Task: estimate the HSE06 hybrid DFT result for HgCdO2 in Cm, No. 8.
Answer: calculated band gap 1.74 eV

Task: estimate the DFT (PBEsol) result for Ba2Pd4Sb2S in P-3m1, No. 164.
Answer: density 7.61 g/cm³ and states at Fermi level 0.39 per eV per atom

Q: What does r2SCAN meta-GGA give for LiBa2InS4 in C2, No. 5?
A: The formation energy is -1.69 eV/atom.

Q: What does HSEsol give for Tl2GeTe3 in C2/m, No. 12?
A: The formation energy is -0.18 eV/atom.

Q: What does r²SCAN+rVV10 give for Lu2CBr2 in R-3m, No. 166?
A: The electron effective mass is 0.50 m_e.

Q: What does DFT (PBEsol) give for Hf2Ge in I4/mcm, No. 140 (biaxially strained by -0.75% in the (001) plane)?
A: The lattice constant a is 6.496 Å, the lattice constant c is 5.284 Å, the density is 12.80 g/cm³, the mean distance to the nearest neighbour is 2.739 Å, the shortest distance from Hf to its first shell of neighbours is 2.788 Å and the longest distance from Hf to its first shell of neighbours is 3.471 Å.
Experimentally, unstrained Hf2Ge (I4/mcm) has a = 6.596, c = 5.291 Å (polycrystal, X-ray powder diffraction).

Task: estimate the r2SCAN meta-GGA result for a (100) film of manganese aluminum germanide (approx. thickness 10 Å, Cr instead of the outermost Mn).
Answer: magnetic moment 0.92 μB/atom

Q: What does r2SCAN meta-GGA give for CuCr3O8 in C2/m, No. 12?
A: The calculated band gap is 0.53 eV.

Task: estimate the DFT (PBEsol) result for Sc4InN5 in Immm.
Answer: transverse speed of sound in a polycrystal 5.201 km/s and elastic Debye temperature 760.5 K

Q: What does r²SCAN+rVV10 give for LiZrGa2 in P4/mmm?
A: The formation energy is -0.53 eV/atom.

Task: estimate the HSE06 hybrid DFT result for Na2CdSe2 in Ibam.
Answer: calculated band gap 2.19 eV

Q: What does r2SCAN meta-GGA give for Pd2HgTl in Fm-3m, No. 225?
A: The density is 14.08 g/cm³, the energy above competing phases is 67 meV/atom, the cohesive energy is 2.86 eV/atom and the states at Fermi level is 0.51 per eV per atom.

Task: estimate the HSE06 hybrid DFT result for sodium metagallate in I-42d, No. 122.
Answer: calculated least direct gap 4.53 eV, density 3.97 g/cm³ and energy above competing phases 10 meV/atom
In the lab, NaGaO2 (β-NaFeO2 type, Pna21) shows a density of 3.91 g/cm³.

Q: What does r2SCAN meta-GGA give for CdI2-type calcium diiodide?
A: The calculated band gap is 4.15 eV.
Measurements on CaI2 (P-3m1) find a band gap of 6.0 eV.

Q: What does DFT (PBE) give for Ga2ScN3 in P63mc, No. 186 (lattice parameters set to Ga2AlN3 values)?
A: The static dielectric constant is 10.7.

Task: estimate the DFT (PBE) result for AlSb in F-43m (-3% biaxial strain in the (110) plane).
Answer: energy relative to the unstrained cell 18.11 meV/atom and mean in-plane stress, positive in tension -3.235 GPa